Simulation summary

| Formula | Symmetry | System | Method | Remark | Result | measured |
|---|---|---|---|---|---|---|
| Ca2 O6 Sb1 Y1 | R-3 | - | GW (G0W0@r²SCAN) | - | computed minimum direct band gap 6.81 eV; VBM quasiparticle weight Z 0.78; Z_CBM 0.84; computed band gap including spin-orbit coupling 6.53 eV; computed minimum direct band gap with spin-orbit coupling 6.81 eV | - |
| ReCl3 | R-3m | - | HSEsol | it relaxed far from the starting structure | computed minimum direct band gap 1.80 eV | - |
| N2 Pa1 Se1 Tm1 | I4mm | - | r²SCAN | 4f levels left out | computed minimum direct band gap 2.09 eV; computed band gap including spin-orbit coupling 1.64 eV; computed minimum direct band gap with spin-orbit coupling 1.77 eV | - |
| As2 In1 Li3 | Ibam | - | HSE06 | - | computed minimum direct band gap 1.22 eV; computed band gap including spin-orbit coupling 0.77 eV | - |
| Ca1 H6 Mn1 Na1 | F-43m | - | HSE06 | - | computed minimum direct band gap 2.68 eV | - |
| C13H9ClO4 | P2_1 | - | HSE06 | - | computed minimum direct band gap 2.85 eV; computed band gap including spin-orbit coupling 2.83 eV | - |
| Hf2 Ni1 Pd1 Sn2 | Pm | - | HSE06 | - | computed minimum direct band gap 0.41 eV; computed band gap including spin-orbit coupling 0.29 eV; computed minimum direct band gap with spin-orbit coupling 0.41 eV | - |
| Pb3Bi2S6 | Cmcm | - | r²SCAN+rVV10, corrected for spin-orbit coupling | - | computed minimum direct band gap 0.24 eV | - |
| ordered KBr0.2Cl0.8 | C2/m | - | HSE06 | - | computed minimum direct band gap 6.06 eV; computed band gap including spin-orbit coupling 5.98 eV | - |
| ferberite (FeWO4) | - | structure from r2SCAN with a Hubbard U correction | G0W0@HSE06 | - | computed minimum direct band gap 2.27 eV | - |
| CuTaF6 | I4/m | - | HSE06 | - | computed minimum direct band gap 2.87 eV; computed band gap including spin-orbit coupling 2.70 eV; computed minimum direct band gap with spin-orbit coupling 2.70 eV | - |
| Li2C2N8·2H2O | P-1 | - | r²SCAN+rVV10 | - | computed minimum direct band gap 4.82 eV | - |
| BaAl4Se7 | Pc | - | r²SCAN+D4 | - | computed minimum direct band gap 2.95 eV | - |
| U3O8(OH)2 | P-1 | - | r²SCAN | - | computed minimum direct band gap 2.36 eV; computed band gap including spin-orbit coupling 2.00 eV | - |
| Pm3 S6 Tm1 | R-3 | - | HSE06 | 4f levels left out | computed minimum direct band gap 3.61 eV | - |
| Ag2 Cd1 S4 Si1 | I-42m | - | HSE06 | - | computed minimum direct band gap 2.29 eV | Ag2 Cd1 S4 Si1 (Pmn21): band gap = 2.56 eV (powder, diffuse reflectance) |